HfRh3Ga2 (P-3m1) was studied in r2SCAN, where its unscreened Drude plasma energy equals 3.51 eV, its minimum Drude plasma frequency over polarization directions equals 2.72 eV, its lowest plasmon energy equals 15.78 eV, its absorptance averaged over the solar spectrum in the opaque limit equals 52 %, its visible light transmittance of a 10 nm film equals 30 % and its spectral extent of optical hyperbolicity equals 0.00 eV.
Au1 Ba1 Bi1 Sr1 (F-43m) was studied in r2SCAN shifted to the HSE06 gap with spin–orbit coupling, where its direct absorption coefficient at 589 nm equals 59 per μm and its ideal solar cell efficiency for a 0.5 μm thick absorber with direct absorption only equals 13.0 %.
Co2 Fe3 Mn1 O24 P6 (R3) was studied in r2SCAN+U, where its E above hull equals 41 meV atom⁻¹ and its crystallographic density Dx equals 3.57 g/cm³.
Within r2SCAN+rVV10, C14H14CdN4O4 (Iba2) is found to have an E above hull of 239 meV atom⁻¹, a cohesion energy of 4.88 eV atom⁻¹ and a crystallographic density Dx of 1.95 g/cm³.
HfGe2(010)/SiC(110) [F-43m] was studied in r2SCAN+rVV10 (remark: this method failed a lab check: work of separation), where its work of separation equals 2.45 J m-2.
Br2 Ca1 Cl1 Pb2 Sb1 (P4/mmm) was studied in HISS, where its near-Fermi-level density of states (DOS, window half-width ≈ 0.2 eV) equals 0.078 states/eV per atom.
Within r2SCAN+rVV10, I4 Li1 Pb1 Rb1 (P21/m) is found to have a DOS-weighted average of E − E_VBM over occupied I 5p states of -1.21 eV.
Within r2SCAN+U, Ni1 O7 P2 (P21) (600 K) is found to have a lattice thermal conductivity κL of 2.6 W m⁻¹ K⁻¹, a kL (no isotope scattering) of 2.6 W m⁻¹ K⁻¹, a phonon thermal conductivity κph in grains of size 100 nm of 2.3 W m⁻¹ K⁻¹, a lattice contribution to the thermal diffusivity of 0.85 mm²/s, a constant-volume heat capacity of 3.11 MJ/(m³ K) and a heat-capacity-weighted relative anharmonic linewidth (% of phonon frequency) of 3.4.
Within r2SCAN, a (0001)-oriented Ga3 O2 Sc9 surface (P-3m1) (top layer Sc3Ga, then O) is found to have an outward displacement of the outermost Sc atoms relative to the slab centre of 0.05 angstrom and an outward displacement of the outermost Ga atoms relative to the slab centre of -0.11 angstrom.
Within r2SCAN, In2 Pd3 Ti1 (Cmmm) is found to have a free-carrier plasma frequency of 3.14 eV, an rms electron group velocity at EF of 4.20 ×10⁵ m/s, an interconnect figure of merit ρλ of 22.5 ×10⁻¹⁶ Ω m², a minimum plasma frequency of 2.17 eV, a largest intraband plasma frequency of 3.67 eV and a figure of merit ρλ along the optimal transport axis of 16.3 ×10⁻¹⁶ Ω m².
β-MoNi4 (biaxially strained by +3% in the (001) plane) was studied in PBEsol, where its mean atomic volume equals 11 Å^3/atom. When unstrained MoNi4 (I4/m) is measured, the volume is 11.66 Å³/atom (diffraction).
Within r2SCAN, O7 P2 Tl4 (C2/c) is found to have an E_form of -1.8 eV atom⁻¹.
Within r2SCAN, B6 Nb2 Ta1 (P6/mmm) is found to have a free-carrier plasma frequency of 8.30 eV, an rms electron group velocity at EF of 8.63 ×10⁵ m/s, an interconnect figure of merit ρλ of 6.46 ×10⁻¹⁶ Ω m², a minimum plasma frequency of 8.21 eV, a largest intraband plasma frequency of 8.48 eV and a figure of merit ρλ along the optimal transport axis of 6.35 ×10⁻¹⁶ Ω m².
Within r2SCAN, Cs2 F8 Zn3 (Cmmm) is found to have a B0 of 79 GPa.
ordered In0.6Ga0.4P0.4Sb0.6 (C2) (biaxially strained by +0.8% in the (010) plane) was studied in r2SCAN, where its first-shell Sb bond distance (max.) equals 2.836 angstrom and its out-of-plane strain normal to (010) equals -0.792 %.
PbClF(001)/AgIn5Se8(001) was studied in r2SCAN+rVV10, where its work of separation equals 0.410 J m-2, its shortest nearest-neighbour distance across the interface equals 2.88 angstrom and its dipole potential step across the interface equals 0.418 eV.